PET-MAD, anharmonic (SCPH), at 300 K (on a structure that the potential relaxed and DFT didn't) predicts that cubic silver monoiodide (AgI) (space group Fm3̄m, #225) (temperature: 300) has a volume at 300 K from SCPH with a machine-learned potential of 29.99 Å^3/atom and a MLP-based SCPH phonon entropy S_ph at 300 K of 116.2 J/(mol K). Experiment gives AgI (P6mm) a volume of 34.45 Å³/atom (diffraction). Experiment gives AgI (phase not stated) a standard entropy of 115.6 J/(mol K) (298 K). PET-MAD, anharmonic (SCPH), at 300 K, on a structure that the potential relaxed and DFT didn't predicts that tetragonal rubidium magnesium antimonide RbMgSb (space group P4/nmm, #129) (temperature: 300) has a volume at 300 K from SCPH with a machine-learned potential of 34.48 Å^3/atom and a MLP-based SCPH phonon entropy S_ph at 300 K of 126.3 J/(mol K).